| formula | space group | system | experimental value | theory | remark | result |
|---|---|---|---|---|---|---|
| WFe2Co3Al4 | R-3m, rhombohedral | - | - | DFT-r2SCAN | - | cell volume per atom 11.9 Å³/atom |
| Sr2ScTaO6 | I4/m, tetragonal | - | - | DFT-r2SCAN | - | formation energy per atom -3.50 eV/atom |
| CoNiSi2 | P4/mmm, tetragonal | - | - | DFT-PBEsol | - | formation energy per atom -0.46 eV/atom |
| CuSbCl4 | I4_1/a, tetragonal | - | - | r²SCAN+D4 | - | magnetic moment per atom 0.00 μB/atom |
| LaCuAcO4 | I4mm, tetragonal | - | - | r²SCAN+rVV10 | - | theoretical Eg (direct) 0.95 eV |
| UHf4N5 | R-3m | - | - | DFT-r2SCAN | the magnetic order is undecided | largest local moment 1.60 Bohr magnetons; magnetization 0.00 T; abs((N_↑ − N_↓)/(N_↑ + N_↓)) at EF 0.0 %; min(E_non-FM) − EFM -4 meV per magnetic atom |
| TiSeTe | - | sheet | - | DFT-PBE | - | ionization energy 5.43 eV |
| Na4TlBr5 | I4/m | - | - | r²SCAN+rVV10 | - | magnetic moment per atom 0.00 μB/atom |
| LuYCo10 | P6/mmm, hexagonal | - | - | DFT-PBE | - | density 8.65 g/cm^3; decomposition energy (negative if stable) 33 meV atom⁻¹; cohesive energy Ec 4.99 eV/atom; D(EF) 1.68 per eV per atom |
| CeRh2Si2 | I4/mmm, tetragonal | - | - | DFT-PBE | - | cell volume per atom 16.9 Å³/atom |
| Na2ScInO4 | R-3m, rhombohedral | - | - | r²SCAN+rVV10 | - | formation energy per atom -2.54 eV/atom |
| AlB2-type ScB2 | P6/mmm | - | volume = 10.08 Å³/atom (diffraction) | DFT-r2SCAN | - | cell volume per atom 10.1 Å³/atom |
| BeZnS2 | P3m1, trigonal | - | - | DFT (LDA) | - | hole eff. mass (directional harmonic avg.) 0.536 m_e |
| CsTi2Cu2As3 | P-4m2, tetragonal | - | - | DFT-r2SCAN | - | cell volume per atom 22.2 Å³/atom |
| Li2BaGeS4 | I-42m | - | density = 3.303 g/cm³ (tetragonal, calculated from X-ray cell) | r²SCAN+rVV10 | - | density 3.28 g/cm^3; cohesive energy Ec 4.19 eV/atom |
| SrAl4 | I4/mmm, tetragonal | pH: 7 | - | a Pourbaix diagram (r²SCAN, with tabulated energies of ions and oxides) | - | Gibbs free energy relative to the stable Pourbaix phases at 1.23 V and pH 7 7.90 eV/atom; proportion of atoms other than O and H forming aqueous or gaseous species at 1.23 V and pH 7 20 % |